compound  symmetry  system  method  remark  result  measured
AuNb  Cmme  -  PBEsol  -  formation energy from the elements -0.14 eV atom⁻¹  -
Ga3Sr3SbSi2O14  P321  Mg substitutional on Ga (Mg_Ga)  r2SCAN with HSE06 band edges  further charges may be stable  zero-phonon line (ZPL) for electron capture at q = 0 3.78 eV; relaxation energy for electron capture in charge state 0 1.32 eV; average vibrational quantum for electron capture by a centre of charge 0 57 meV; Huang–Rhys factor (lower bound) for electron capture in the 0 charge state 23.2; classical barrier for electron capture by multiphonon emission at a center of charge 0 1.15 eV; PL peak position for radiative electron capture by the 0 charge state 2.46 eV  -
β-WO3  Pbcn  +1.2% uniaxial strain parallel to [001]  PBEsol0  -  calculated lowest direct band-gap energy E_dir 3.419 eV  unstrained WO3 (P21/c): smallest direct gap = 3.5 eV (direct optical gap, photoelectrochemical)
Ba2Si3O8  P21/c  interstitial H (H_i), in the growth environment that most promotes this defect  r2SCAN with HSE06 band edges  -  defect formation enthalpy with the Fermi energy at midgap 1.01 eV  -
kesterite-type ZnCu2GeTe4  -  Gd substitutional on Cu (Gd_Cu), Wyckoff position 2c at (0, 0.5, 0.25), growth conditions giving the defect its lowest formation energy  r2SCAN+rVV10 with HSE06 band edges  further charges may be stable  ΔEf(q = +2) with the Fermi energy at the VBM 1.94 eV; ΔEf(q = 0) with the Fermi energy at the VBM 2.18 eV  -
BiPbCs  Pnma  -  HSE06  -  calculated minimum direct band gap 1.14 eV; calculated energy gap including spin-orbit interaction 0.99 eV  -
Ti6O(0001) (P-31c) contact to MoS2(0001) (P63/mmc)  -  -  r2SCAN+rVV10 with HSE06 band edges  this method failed a lab check: a barrier's change between two metals on one substrate  n-type Schottky barrier height 0.70 eV; p-type Schottky barrier height 0.75 eV  -
ZrPd8  I4/mmm  at 8 GPa  r2SCAN  -  DOS near EF (about ±0.2 eV) 0.850 states/eV per atom  -
hexagonal Laves phase Os2Pr  -  -  r2SCAN  -  ωp 3.81 eV; rms band velocity at the Fermi level 3.24 ×10⁵ m/s; ρ0λ product 11.8 ×10⁻¹⁶ Ω m²; minimum plasma energy ħω_p 3.76 eV; plasma frequency along the direction where it is highest 3.84 eV; ρ0λ along the best axis 11.4 ×10⁻¹⁶ Ω m²  -
FeGe3  P-1  -  r2SCAN  -  g(EF) 0.24 per eV per atom  -
fluorite CeO2  -  -  r2SCAN  -  shear modulus G 78 GPa; Young modulus 207 GPa  shear modulus = 82.7 GPa (cubic fluorite, ceramic, ultrasonic shear sound speed and XRD density), Young's modulus = 200 GPa (ceramic, 297 K)
AgLiGeO3  Pnma  -  r2SCAN  -  formation energy from the elements -1.50 eV atom⁻¹  -
MgGaF5  C2221  at 300 K  r2SCAN  -  cubic anharmonicity of the forces at classical thermal amplitudes as a percentage of the harmonic term 19; four-phonon scattering as a percentage of all scattering of heat-carrying phonons 6; percentage contribution of tunneling to thermal conductivity 8  -
Mg6Ba4F19  I23  -  r2SCAN  -  density 4.15 g/cm3  -
C6H6AlIO2  P-1  -  rVV10  doubtful  average electron effective mass 3.17 mₑ  -
GaPdNd  Pnma  -  r2SCAN  -  CIE L* 77; CIELAB a* 5; b* (CIELAB color) 9; C*ab 10  -
Hg2CdF8  P-1  -  r2SCAN+rVV10 shifted to the HSE06 gap  -  index of refraction for 589 nm light polarized perpendicular to the bc-plane 2.04; RI at 589 nm (vibration direction 16° from b) 3.37; principal index of refraction at λ = 589 nm with vibration direction 34° from c 5.59  -
Cu3TaS4(110) (P-43m)/CsPbBr3(010) (Pnma)  -  -  r2SCAN+rVV10  -  work of separation W_sep 0.606 J/m^2; minimum distance across the interface d_min 2.34 Å  -
Ga2SrTe4  Cccm  -  r2SCAN and r2SCAN+rVV10  -  maximum polar LO phonon wavenumber 224 cm⁻¹  -
Rb2TcI6  Fm-3m  -  r2SCAN+rVV10  -  formation energy from the elements -0.93 eV atom⁻¹  -
Ru2Mn2Cu3CaO12  C2/m  -  HSE06  -  calculated minimum direct band gap 0.39 eV  -
P41212 TeO2(100) on Fm-3m Cs2TeCl6(100)  -  -  r2SCAN+rVV10  -  work of separation W_sep 0.330 J/m^2; minimum distance across the interface d_min 2.91 Å; interfacial dipole shift 0.0554 eV  -
Si0.125Ge0.875/Si0.90625Ge0.09375 on Si0.25Ge0.75(001)  -  -  HSE06 + SOC  -  conduction band step from Si0.125Ge0.875 to Si0.90625Ge0.09375 -0.683 eV; valence band step from Si0.90625Ge0.09375 to Si0.125Ge0.875 0.476 eV; calculated band gap of Si0.125Ge0.875 0.856 eV; calculated band gap of Si0.90625Ge0.09375 0.648 eV  -
YVO4  I41/amd  at 300 K  r2SCAN  -  frequency ω at which the normalized cumulative κL reaches 50% 81 cm⁻¹; frequency ω at which the normalized cumulative κL reaches 90% 203 cm⁻¹  -